First-principles data

P₄Sn₃ (P4̄3m, cubic) was studied in r2SCAN+rVV10, where its volume equals 24.8 Å³ per atom. Within r2SCAN+rVV10, C₄H₆N₈O₈ (P2₁, monoclinic) is found to have a volume of 9.3 Å³ per atom. In experiments on it, the volume is 10.09 Å³/atom (294 K, diffraction). CdKLiO₂ (C2/m, monoclinic) was studied in r2SCAN shifted to the HSE06 gap, where its calculated onset above band gap equals 0.06 eV, its onset of direct absorption at 10 per μm equals 3.47 eV, its direct absorption at 589 nm equals 0.00 per μm and its efficiency of an ideal solar cell 0.5 μm thick by direct absorption equals 8.7 %. Ta3SeS8 (P21/m) was studied in DFT (r2SCAN), where its least plasma energy over polarisations equals 1.11 eV, its ratio of the second-greatest to the greatest of the three principal plasma energies equals 0.43, its share of sunlight that a flat surface absorbs equals 55 %, its plasmonic quality −ε1/ε2 at 1064 nm equals 2.29, its reflectance at 1064 nm equals 44 % and its contrast of the reflectance between polarisations at 1064 nm equals 78 points. Zn on Se's site in MgZnSe2 (Pmn21) (site 2a at 0 0.43 0.13) was studied in r2SCAN+rVV10 with HSE06 band edges, where its unpaired electrons (charge +2) equals 0.00, its unpaired electrons (charge +1) equals 1, its unpaired electrons (charge 0) equals 0.00 and its unpaired electrons (charge -1) equals 1. Ag₂S₃ (Fdd2, orthorhombic) was studied in r2SCAN+rVV10, where its mean electron mass equals 0.62 electron masses. Within r2SCAN + SOC, Ag₂F₇InMg (Imma, orthorhombic) is found to have a r2SCAN gap with the coupling of 1.81 eV. Within OFR2, half-Heusler CoHfSb (F4̄3m, cubic) is found to have a lattice constant a of 6.000 Å. As measured, it has a = 6.04 Å. Within r2SCAN + SOC, La2Co2Sn (Cmmm) is found to have an orbital moments (spins along a, Co) of 0.084 μB and an orbital moments (spins along c, Co) of 0.072 μB. S on Zn's site in HgZnS2 (P-4m2) was studied in r2SCAN with HSE06 band edges, where its transition level above valence band (-1/-2) equals 1.45 eV and its transition level below conduction band (-1/-2) equals 0.09 eV. Within DFT (r2SCAN), AsCrHf (Pnma, orthorhombic) is found to have a largest atomic moment of 2.78 μB, a magnetisation of 0.00 T, a size of the spin polarisation at Fermi level of 0.00 % and a lead of parallel spins over the best other order of -208.2 meV per magnetic atom. Ba₃CCl₄O₃ (Pnma, orthorhombic) was studied in DFT (r2SCAN), where its mean Bader charge (Ba) equals 1.64 e, its mean Bader charge (C) equals 2.33 e, its mean Bader charge (O) equals -1.33 e and its mean Bader charge (Cl) equals -0.82 e.